DFT results

| formula | space group | system | observed | functional | V/N [Å^3/atom] |
|---|---|---|---|---|---|
| BaLuP2O8 | P-3m1 | -1% biaxial strain in the (0001) plane | - | BEEF-vdW | 16.1 |
| trigonal Ni2TeS6 | P-31m | - | - | PBEsol | 16.6 |
| tetragonal NiRb2O2 | I4/mmm | - | volume = 22.82 Å³/atom (diffraction) | r2SCAN | 22.6 |
| CdMn2SnCl8 | P2/m | - | - | r2SCAN+U+rVV10 | 24.6 |